Computed values

EAM (force field) predicts that Ti4Ag (I4/mmm) (remark: without LO-TO splitting) has a highest Γ-point phonon frequency of 270 1/cm. hybrid DFT (HSE06) predicts that FeNb₂Se₆ (C2/m) has a maximum atom-resolved spin moment of 3.051 μB. DFT (r2SCAN) gives the (0 0 1) surface plane of KHTeOF₄ (P2₁) (outermost layer O, subsurface HF, from the bulk band edges) a CBM depth below vacuum of 1.8 eV. r2SCAN shifted to the HSE06 gap predicts that KAsH2 (Pmmn) has a calculated blueshift of the absorption onset from the bandgap of 0.04 eV, a threshold energy for direct absorption of 10 per micrometer of 3.29 eV, an α_dir(589 nm) of 0.00 per μm and a maximum theoretical PV efficiency for a 0.5-micrometer-thick absorber (direct absorption only) of 10.5 %. r2SCAN shifted to the HSE06 gap+SOC predicts that Na₂BiInTe₄ (P2/m) has a refractive index n_b at 589 nm of 3.55, a refractive index at 589 nm for light polarized almost perpendicular to the bc plane of 3.46 and a refractive index (589 nm, 5° from c) of 3.73. DFT (r2SCAN) gives Cu₂BeSiSe₄ (I4̄2m) (600 K) a percentage ratio of third-order to harmonic forces under classical thermal sampling of 27, a percent of heat-carrying phonon scattering due to four-phonon processes of 22 and a percentage of lattice thermal conductivity from wave-like tunnelling of 5. r2SCAN+rVV10 predicts that ZnInGaO₄ (R3m) has a cell volume per atom of 12 Å³ per atom. r2SCAN+rVV10 and r2SCAN predicts that Ag₃In₂GaSe₆ (C2) has a stiffness coefficient c46 of 0.1 GPa. DFT (r2SCAN) predicts that Lu₆TeO₁₂ (R3̄) has a cell volume per atom of 13 Å³ per atom. hybrid DFT (HSE06) predicts that the (1 0 0) surface plane of Cd₅S₄Te (I4̄m2) (thickness t = 6.3 Å) has an E_surf of 0.4 J/m^2. DFT (r2SCAN) predicts that TaPd9Sb2 (P4/mmm) has an electronic density of states N(E_F) with SO coupling of 0.65 per eV per atom. r2SCAN+D3(BJ) gives C₂₀H₂₀F₆O₄PS₁₂ (P1̄) (pressure: 0.5 GPa) a cell volume per atom of 11 Å³ per atom. When C20H20F6O4PS12 (P-1) at ambient pressure is measured, the volume is 12.20 Å³/atom (293 K, diffraction). DFT (r2SCAN) predicts that Pd₂PtAu₈ (C2/m) has a cell volume per atom of 17 Å³ per atom. DFT (r2SCAN) gives YScCr₂Si₂C (Cm) a stiffness coefficient c11 of 217 GPa, a stiffness coefficient c12 of 53.2 GPa, a stiffness coefficient c13 of 60.5 GPa, a stiffness coefficient c22 of 167 GPa, a stiffness coefficient c23 of 81.3 GPa and a stiffness coefficient c33 of 217 GPa. r2SCAN+U predicts that the (112̄0) surface plane of hexagonal MnInO₃ (P6₃cm) (outermost layer Mn₃O₅, subsurface O) has a calculated surface bandgap E_g of 0.96 eV. DFT (r2SCAN) gives BaNiGe₃ (Cmcm) an incompressibility of 71 GPa.